First-principles data

Task: estimate the GGA-PBEsol result for ScHf3Nb2 (No. 189).
Answer: wavenumber of the lowest-lying optical phonon at the Brillouin zone centre (negative if imaginary) 55.10 cm⁻¹

Task: estimate the r2SCAN+U result for FeIn(AsO4)2 (No. 119).
Answer: u_rms,∥c(Fe, 298 K) 0.082 Å, rms displacement of Fe perpendicular to c at 298 K 0.079 Å, u_rms,∥c(In, 298 K) 0.065 Å, rms displacement of In perpendicular to c at 298 K 0.066 Å, u_rms,∥c(As, 298 K) 0.054 Å and rms displacement of As perpendicular to c at 298 K 0.068 Å

Task: estimate the r2SCAN and r2SCAN+rVV10 result for SrCaAuSb (No. 216).
Answer: static ε_r 36

Q: What does GGA-PBEsol give for a (110) thin film of HfTa2Mn3 (roughly 9 Å in thickness, outermost Mn sites occupied by Fe)?
A: The calculated E_gap is 0.0 eV.

When PbO (tetragonal alpha-PbO, P4/nmm) is measured, the band gap is 1.9 eV (optical measurement).
Task: estimate the HSE result for lead(II) oxide (No. 216).
Answer: calculated E_gap 1.0 eV

Task: estimate the r²SCAN result for YNi2GaSi (P4/nmm).
Answer: unscreened plasma frequency 4.77 eV, RMS Fermi velocity 4.73 ×10⁵ m/s, λ × ρ_0 10.7 ×10⁻¹⁶ Ω m², lowest plasma frequency ω_p 3.62 eV, largest intraband plasma frequency 5.25 eV and ρ × λ (best axis) 8.76 ×10⁻¹⁶ Ω m²

Q: What does HSE give for Ni3In (Pm-3m) (+3.6% shear strain between [110] and [001])?
A: The mean density of states in a window of roughly ±0.2 eV centred on E_F is 0.318 states/eV per atom, the spin polarization near the Fermi level is -4.90 %, the maximum site-projected spin moment is 0.578 μ_B, the E_strain is 5.355 meV atom⁻¹ and the shear stress component is 3.578 GPa.

Q: What does r2SCAN+rVV10 give for LaOF(100) (P4/nmm)/Ga2O3(100) (C2/m), coincidence cell 2?
A: The W_sep is 0.825 J m⁻², the closest atomic contact across the interface is 1.93 Å and the interface dipole (ID) is -1.35 eV.

Task: estimate the r²SCAN result for Ca4CuZn3 (No. 25).
Answer: volume-normalized absorption cross section of a small nanosphere in water (400–700 nm) 43 μm²/μm³ and volume-normalized absorption cross section of a small nanosphere in water (700–1350 nm) 4.1 μm²/μm³

Task: estimate the r2SCAN+rVV10 shifted to the HSE06 gap result for Cs2LaCeS4 (No. 10).
Answer: refractive index at 589 nm normal to the ab plane 2.00, b-axis refractive index at 589 nm 2.07 and n_a(589 nm) 2.07

Task: estimate the r²SCAN result for SrZnF4 (No. 14).
Answer: K_0 81 GPa

Q: What does r2SCAN+rVV10 give for IrAsBr2 (No. 156)?
A: The ⟨q_Bader⟩(Ir) is 0.05 e, the ⟨q_Bader⟩(As) is 0.59 e and the ⟨q_Bader⟩(Br) is -0.32 e.

Task: estimate the r2SCAN+SOC result for Cs3RbAu2P2 (No. 6).
Answer: calculated smallest direct gap 1.012 eV

Q: What does r²SCAN give for LaNi3PtB (P6/mmm)?
A: The ρ × λ (worst axis) is 37.2 ×10⁻¹⁶ Ω m².

Task: estimate the r2SCAN+rVV10 result for VNi6Cd (No. 123).
Answer: volume per atom 12 Å³/atom

Q: What does HSE06 (on a learned potential's structures, which DFT didn't relax again where its forces were small, with any size correction from that potential's own relaxations, and in HSE06's lattice) give for Hf2TaO5N (No. 14) (ion: Cu, by: interstitial, directions: 1)?
A: The E_m (Cu_i, lowest-barrier path, HSE06) is 2.43 eV.

Q: What does r2SCAN+rVV10 give for CsLiLa2Se4 (No. 63)?
A: The Cs 5p PDOS per atom integrated over occupied states is 6.0, the DOS-weighted average of E − E_VBM over occupied Cs 5p states is -7.33 eV, the La 5d PDOS per atom integrated over occupied states is 1.8, the La 4f PDOS per atom integrated over occupied states is 0.2, the DOS-weighted average of E − E_VBM over occupied La 4f states is -0.79 eV and the Se 4p PDOS per atom integrated over occupied states is 4.9.

Q: What does r²SCAN give for YPdPtAu (No. 47)?
A: The ⟨q_Bader⟩(Y) is 1.80 e, the ⟨q_Bader⟩(Pd) is -0.40 e, the ⟨q_Bader⟩(Pt) is -0.81 e and the ⟨q_Bader⟩(Au) is -0.59 e.

Task: estimate the r²SCAN result for La2RhAu (No. 38).
Answer: La 5d PDOS per atom integrated over occupied states 2.2, E_F-referenced center of mass of the occupied La 5d partial DOS -2.26 eV, La 4f PDOS per atom integrated over occupied states 0.2, E_F-referenced center of mass of the occupied La 4f partial DOS -2.16 eV, Rh 4d PDOS per atom integrated over occupied states 8.4 and E_F-referenced center of mass of the occupied Rh 4d partial DOS -2.35 eV

Task: estimate the r²SCAN result for TbMg2 Laves phase.
Answer: unscreened plasma frequency 3.11 eV, RMS Fermi velocity 3.19 ×10⁵ m/s, λ × ρ_0 17.3 ×10⁻¹⁶ Ω m², lowest plasma frequency ω_p 2.86 eV, largest intraband plasma frequency 3.23 eV and ρ × λ (best axis) 16.2 ×10⁻¹⁶ Ω m²

Q: What does r2SCAN+rVV10 give for FrKSb3 (No. 69)?
A: The lightness (L*) is 60, the a* value is -4, the CIELAB b* is -1 and the CIELAB chroma C* is 4.

Q: What does r2SCAN+rVV10 shifted to the HSE06 gap give for Sc2SeSBr2 (No. 25)?
A: The n_a(589 nm) is 2.55, the b-axis refractive index at 589 nm is 2.66 and the index of refraction for c-polarized light (589 nm) is 2.36.

Q: What does r²SCAN give for the (100) surface of MgAlON (Pca21) (ending in MgAlN over O)?
A: The surface energy γ is 1.9 J m⁻².

Q: What does r²SCAN give for ScCoRu2C (No. 123)?
A: The K_0 is 223 GPa.